Computed values

With r2SCAN, we obtain for LaFe2Al3 in P6/mmm an E_hull of 119 meV per atom, an atomisation energy per atom of 4.27 eV atom⁻¹, an electronic DOS g(EF) of 0.59 per eV per atom, a bare Sommerfeld coefficient of 8.28 mJ/(mol K²) and a crystal density of 5.13 g/cm^3. Calculations on Pd7AgSb2 in I4/mmm with r2SCAN yield an E_hull of 76 meV per atom, an atomisation energy per atom of 3.95 eV atom⁻¹, an electronic DOS g(EF) of 0.34 per eV per atom, a bare Sommerfeld coefficient of 7.9 mJ/(mol K²), a crystal density of 10.28 g/cm^3 and a ΔEf with SOC of -0.275 eV atom⁻¹. Calculations on LaScRhSi2 in I-4m2 with r2SCAN yield an E_hull of 72 meV per atom, an atomisation energy per atom of 5.50 eV atom⁻¹, an electronic DOS g(EF) of 0.52 per eV per atom, a bare Sommerfeld coefficient of 6.20 mJ/(mol K²) and a crystal density of 5.81 g/cm^3. With r2SCAN, we obtain for Mg2AlSi2 in P-1 an E_hull of 121 meV per atom, an atomisation energy per atom of 3.27 eV atom⁻¹, an electronic DOS g(EF) of 0.26 per eV per atom, a bare Sommerfeld coefficient of 3.05 mJ/(mol K²) and a crystal density of 2.40 g/cm^3. Calculations on V6Ge2B in P-62m with r2SCAN yield an E_hull of 49 meV per atom, an atomisation energy per atom of 5.14 eV atom⁻¹, an electronic DOS g(EF) of 0.58 per eV per atom, a bare Sommerfeld coefficient of 12.33 mJ/(mol K²) and a crystal density of 6.68 g/cm^3. With r2SCAN, we obtain for Nb2V4Ge3C3 in C2/c an E_hull of 17 meV per atom, an atomisation energy per atom of 6.05 eV atom⁻¹, an electronic DOS g(EF) of 0.51 per eV per atom, a bare Sommerfeld coefficient of 14.5 mJ/(mol K²) and a crystal density of 7.07 g/cm^3. With r2SCAN, we obtain for Ca5Pd2Ag in I4/mcm an E_hull of 0.0 meV per atom, an atomisation energy per atom of 3.18 eV atom⁻¹, an electronic DOS g(EF) of 0.63 per eV per atom, a bare Sommerfeld coefficient of 11.92 mJ/(mol K²) and a crystal density of 3.94 g/cm^3. With r2SCAN, we obtain for ScZrRuCu in F-43m an E_hull of 56 meV per atom, an atomisation energy per atom of 5.42 eV atom⁻¹, an electronic DOS g(EF) of 0.60 per eV per atom, a bare Sommerfeld coefficient of 5.64 mJ/(mol K²) and a crystal density of 7.35 g/cm^3. Calculations on Ag2ZnGa5 in C2/m with r2SCAN yield an E_hull of 108 meV per atom, an atomisation energy per atom of 2.58 eV atom⁻¹, an electronic DOS g(EF) of 0.29 per eV per atom, a bare Sommerfeld coefficient of 5.52 mJ/(mol K²) and a crystal density of 7.61 g/cm^3. Calculations on PaPd6In in P4/mmm with r2SCAN yield an E_hull of 0.0 meV per atom, an atomisation energy per atom of 4.89 eV atom⁻¹, an electronic DOS g(EF) of 0.14 per eV per atom, a bare Sommerfeld coefficient of 2.72 mJ/(mol K²), a crystal density of 12.22 g/cm^3 and a ΔEf with SOC of -0.734 eV atom⁻¹. Calculations on Sc2PtZn in P4/mmm with r2SCAN yield an E_hull of 0.0 meV per atom, an atomisation energy per atom of 4.69 eV atom⁻¹, an electronic DOS g(EF) of 0.59 per eV per atom, a bare Sommerfeld coefficient of 5.52 mJ/(mol K²), a crystal density of 8.13 g/cm^3 and a ΔEf with SOC of -0.883 eV atom⁻¹. With r2SCAN, we obtain for La2Pt6Sn in C2/m an E_hull of 34 meV per atom, an atomisation energy per atom of 5.98 eV atom⁻¹, an electronic DOS g(EF) of 0.41 per eV per atom, a bare Sommerfeld coefficient of 8.64 mJ/(mol K²), a crystal density of 14.4 g/cm^3 and a ΔEf with SOC of -0.920 eV atom⁻¹. With r2SCAN, we obtain for ScCo3Ga2 in P6/mmm an E_hull of 62 meV per atom, an atomisation energy per atom of 4.27 eV atom⁻¹, an electronic DOS g(EF) of 0.60 per eV per atom, a bare Sommerfeld coefficient of 8.46 mJ/(mol K²) and a crystal density of 7.13 g/cm^3. With r2SCAN, we obtain for Nb2WSi6 in C222 an E_hull of 22 meV per atom, an atomisation energy per atom of 5.87 eV atom⁻¹, an electronic DOS g(EF) of 0.28 per eV per atom, a bare Sommerfeld coefficient of 5.94 mJ/(mol K²), a crystal density of 7.03 g/cm^3 and a ΔEf with SOC of -0.431 eV atom⁻¹. With r2SCAN, we obtain for Sr2MgAu4Ge3 in P-4m2 an E_hull of 26 meV per atom, an atomisation energy per atom of 3.64 eV atom⁻¹, an electronic DOS g(EF) of 0.42 per eV per atom, a bare Sommerfeld coefficient of 9.9 mJ/(mol K²), a crystal density of 9.22 g/cm^3 and a ΔEf with SOC of -0.598 eV atom⁻¹. With r2SCAN, we obtain for ZrMo3Fe8 in P3m1 an E_hull of 136 meV per atom, an atomisation energy per atom of 4.91 eV atom⁻¹, an electronic DOS g(EF) of 0.63 per eV per atom, a bare Sommerfeld coefficient of 17.9 mJ/(mol K²) and a crystal density of 8.44 g/cm^3. Calculations on MgZn2-type ZrOs2 with r2SCAN yield an E_hull of 0.0 meV per atom, an atomisation energy per atom of 7.74 eV atom⁻¹, an electronic DOS g(EF) of 0.80 per eV per atom, a bare Sommerfeld coefficient of 5.67 mJ/(mol K²), a crystal density of 15.6 g/cm^3 and a ΔEf with SOC of -0.452 eV atom⁻¹. When it is measured, the Sommerfeld coefficient is 8.01 mJ/(mol K²) (from the normal state's heat capacity, on a polycrystal). With r2SCAN, we obtain for AuSbSe in Pm an E_hull of 86 meV per atom, an atomisation energy per atom of 2.93 eV atom⁻¹, an electronic DOS g(EF) of 0.31 per eV per atom, a bare Sommerfeld coefficient of 2.19 mJ/(mol K²), a crystal density of 9.18 g/cm^3 and a ΔEf with SOC of -0.096 eV atom⁻¹. With r2SCAN, we obtain for Sc2NiIrGa4 in Amm2 an E_hull of 16 meV per atom, an atomisation energy per atom of 4.64 eV atom⁻¹, an electronic DOS g(EF) of 0.50 per eV per atom, a bare Sommerfeld coefficient of 9.44 mJ/(mol K²), a crystal density of 8.01 g/cm^3 and a ΔEf with SOC of -0.736 eV atom⁻¹. Calculations on RhPdPt14 in Amm2 with r2SCAN yield an E_hull of 41 meV per atom, an atomisation energy per atom of 5.54 eV atom⁻¹, an electronic DOS g(EF) of 1.51 per eV per atom, a bare Sommerfeld coefficient of 57.1 mJ/(mol K²), a crystal density of 20 g/cm^3 and a ΔEf with SOC of 0.023 eV atom⁻¹. Calculations on ScCu2Zn2Ga2 in C2/m with r2SCAN yield an E_hull of 101 meV per atom, an atomisation energy per atom of 3.17 eV atom⁻¹, an electronic DOS g(EF) of 0.27 per eV per atom, a bare Sommerfeld coefficient of 4.48 mJ/(mol K²) and a crystal density of 6.95 g/cm^3. Calculations on Ba3Pt7Au2 in R-3m with r2SCAN yield an E_hull of 0.0 meV per atom, an atomisation energy per atom of 5.11 eV atom⁻¹, an electronic DOS g(EF) of 0.51 per eV per atom, a bare Sommerfeld coefficient of 14.5 mJ/(mol K²), a crystal density of 14.44 g/cm^3 and a ΔEf with SOC of -0.679 eV atom⁻¹. Calculations on Ti5Sb3N in P63/mcm with r2SCAN yield an E_hull of 49 meV per atom, an atomisation energy per atom of 4.82 eV atom⁻¹, an electronic DOS g(EF) of 0.69 per eV per atom, a bare Sommerfeld coefficient of 14.67 mJ/(mol K²), a crystal density of 6.82 g/cm^3 and a ΔEf with SOC of -0.831 eV atom⁻¹. Calculations on Sr3Ag4In4 in Immm with r2SCAN yield an E_hull of 63 meV per atom, an atomisation energy per atom of 2.77 eV atom⁻¹, an electronic DOS g(EF) of 0.59 per eV per atom, a bare Sommerfeld coefficient of 15.3 mJ/(mol K²) and a crystal density of 6.36 g/cm^3. With r²SCAN+rVV10, we obtain for Y4Bi2AsTe in P2/m an E_hull of 45 meV per atom, an atomisation energy per atom of 4.92 eV atom⁻¹, an electronic DOS g(EF) of 0.26 per eV per atom, a bare Sommerfeld coefficient of 4.88 mJ/(mol K²), a crystal density of 7.03 g/cm^3 and a ΔEf with SOC of -1.408 eV atom⁻¹. With r2SCAN, we obtain for Ba2Ir3AgSn4 in P-4m2 an E_hull of 55 meV per atom, an atomisation energy per atom of 4.58 eV atom⁻¹, an electronic DOS g(EF) of 0.70 per eV per atom, a bare Sommerfeld coefficient of 16.4 mJ/(mol K²), a crystal density of 9.90 g/cm^3 and a ΔEf with SOC of -0.430 eV atom⁻¹. With r2SCAN, we obtain for Mg2In4Ga in P1 an E_hull of 72 meV per atom, an atomisation energy per atom of 2.30 eV atom⁻¹, an electronic DOS g(EF) of 0.37 per eV per atom, a bare Sommerfeld coefficient of 6.16 mJ/(mol K²) and a crystal density of 5.93 g/cm^3. With r²SCAN+rVV10, we obtain for Fr3P2 in C2/c an E_hull of 5 meV per atom, an electronic DOS g(EF) of 0.46 per eV per atom, a bare Sommerfeld coefficient of 5.45 mJ/(mol K²), a crystal density of 6.11 g/cm^3 and a ΔEf with SOC of -0.444 eV atom⁻¹. With r²SCAN+rVV10, we obtain for SnAsSe4 in C2/m an E_hull of 83 meV per atom, an atomisation energy per atom of 3.08 eV atom⁻¹, an electronic DOS g(EF) of 0.40 per eV per atom, a bare Sommerfeld coefficient of 5.64 mJ/(mol K²), a crystal density of 5.71 g/cm^3 and a ΔEf with SOC of -0.193 eV atom⁻¹. Calculations on Zr3NiIr2In2Al in Amm2 with r2SCAN yield an E_hull of 0.0 meV per atom, an atomisation energy per atom of 5.71 eV atom⁻¹, an electronic DOS g(EF) of 0.41 per eV per atom, a bare Sommerfeld coefficient of 8.82 mJ/(mol K²), a crystal density of 10.01 g/cm^3 and a ΔEf with SOC of -0.784 eV atom⁻¹. Calculations on La2InAl5 in Amm2 with r2SCAN yield an E_hull of 24 meV per atom, an atomisation energy per atom of 4.00 eV atom⁻¹, an electronic DOS g(EF) of 0.33 per eV per atom, a bare Sommerfeld coefficient of 6.32 mJ/(mol K²) and a crystal density of 4.71 g/cm^3. Calculations on CaPd5Ge2 in Immm with r2SCAN yield an E_hull of 28 meV per atom, an atomisation energy per atom of 4.42 eV atom⁻¹, an electronic DOS g(EF) of 0.40 per eV per atom, a bare Sommerfeld coefficient of 7.52 mJ/(mol K²) and a crystal density of 8.61 g/cm^3.